Computed values

Cs$_{2}$ScBr$_{5}$ (cesium scandium bromide) (I4mm); r2SCAN+rVV10; formation enthalpy: -2.0 eV/atom
intermetallic Ni$_{5}$RhZn$_{4}$ (P4/mmm); r2SCAN meta-GGA; ρλ product along the least favorable axis: 11.4 ×10⁻¹⁶ Ω m²; transport spin polarization: 27 %
CuTa$_{2}$O$_{6}$ (copper tantalum oxide) (Imm2); r2SCAN meta-GGA; magnetic moment per atom: 0.0 μB/atom
1T-RhTe2 (P-3m1); r2SCAN+rVV10; electric field gradient V$_{zz}$ at Rh: 1.68 ×10²¹ V/m²; quadrupole asymmetry parameter for rhodium: 0.00; electric field gradient V$_{zz}$ at Te: 3.75 ×10²¹ V/m²; quadrupole asymmetry parameter for tellurium: 0.00
SrCaPdSi$_{3}$ (strontium calcium palladium silicide) (Fmmm); r2SCAN meta-GGA; electric field gradient V$_{zz}$ at Sr: -2.09 ×10²¹ V/m²; quadrupole asymmetry parameter for strontium: 0.58; magnitude of C$_{Q}$(Sr): 15.4 MHz; highest-frequency Sr NQR line: 2.49 MHz; electric field gradient V$_{zz}$ at Ca: -1.04 ×10²¹ V/m²; quadrupole asymmetry parameter for calcium: 0.46
intermetallic Pt$_{8}$Cu (I4/mmm), nickel substitutional on platinum (next to 2 Cu and 10 Pt), 12.5% Ni doping; DFT (PBEsol) (remark: doubtful); net μ$_{spin}$ per cell: 0.824 μB
Y$_{3}$GeS$_{6}$ (Cmc2$_{1}$); r2SCAN meta-GGA; energy above hull (E$_{hull}$): 81 meV atom⁻¹; cohesion energy: 5.21 eV/atom; density: 3.79 g cm⁻³
Al$_{2}$MoO$_{6}$ (aluminum molybdenum oxide) (P4$_{2}$/mnm), nitrogen substitutional on oxygen, 8j site at (0.3, 0.3, 0.33), most favorable growth conditions for the defect; r2SCAN with HSE06 band edges; charge-state +3 formation energy (E$_{F}$ at the VB maximum): 1.47 eV; charge-state +2 formation energy (E$_{F}$ at the VB maximum): 2.47 eV; charge-state 0 formation energy (E$_{F}$ at the VB maximum): 3.71 eV; charge-state -1 formation energy (E$_{F}$ at the VB maximum): 4.74 eV
Ag$_{2}$CdSiSe$_{4}$ (I$\bar{4}$2m), lithium substitutional on cadmium, at the chemical potential limit most favorable to the defect; r2SCAN+rVV10 with HSE06 band edges (remark: further charges may be stable); charge-state -1 formation energy (E$_{F}$ at the VB maximum): 0.70 eV
BiCrO4F (C2/m); r2SCAN shifted to the HSE06 gap; direct optical absorption onset E$_{onset}$ at 1 μm⁻¹: 3.60 eV; calculated E$_{onset}$ − E$_{g}$: 0.24 eV; direct optical absorption onset E$_{onset}$ at 10 μm⁻¹: 3.68 eV; direct-transition absorption coefficient α(589 nm): 0.00 per μm; theoretical maximum power conversion efficiency of a 0.5 μm thick solar cell from direct absorption: 0.8 %
tetragonal Na$_{3}$PS$_{4}$ (P$\bar{4}$2$_{1}$c); HSE06+D3; calculated electronic band gap: 3.3 eV; vs measured: band gap 4.05 eV (powder, UV-vis diffuse reflectance)
Tl$_{3}$CaNi$_{2}$F$_{9}$ (thallium calcium nickel fluoride) (P$\bar{3}$m1); HSE06 hybrid DFT; calculated electronic band gap: 5.1 eV
Cu$_{3}$Ti$_{2}$O$_{6}$ (copper titanium oxide) (C2/m); HSE06 hybrid DFT; HSE06 frequency of the most intense IR mode: 228 cm⁻¹; band strength A of the most intense infrared absorption with the HSE06 hybrid functional: 4510 km/mol per formula unit; summed intensity of all IR-active modes per unit volume with the HSE06 hybrid functional: 76.83 km/mol per Å³; HSE06-calculated ratio of the strongest infrared line's strength to the summed strength of all lines: 42 %; frequency of the highest optical mode at Γ calculated with the HSE06 hybrid functional, neglecting LO–TO splitting: 753 cm⁻¹
intermetallic ScNi$_{6}$In$_{6}$ (Immm); r2SCAN meta-GGA; Sc 3d orbital occupancy per atom: 1.9; occupied Sc 3d band center relative to the Fermi level: -1.99 eV; Ni 3d orbital occupancy per atom: 8.9; occupied Ni 3d band center relative to the Fermi level: -1.75 eV; In 5s orbital occupancy per atom: 1.2; occupied In 5s band center relative to the Fermi level: -6.03 eV
Ba2IrO3N (Immm); r2SCAN meta-GGA; average volume per atom: 15 Å³ per atom
MgSi$_{2}$CN$_{2}$ (Cc); r2SCAN meta-GGA; formation enthalpy: -0.9 eV/atom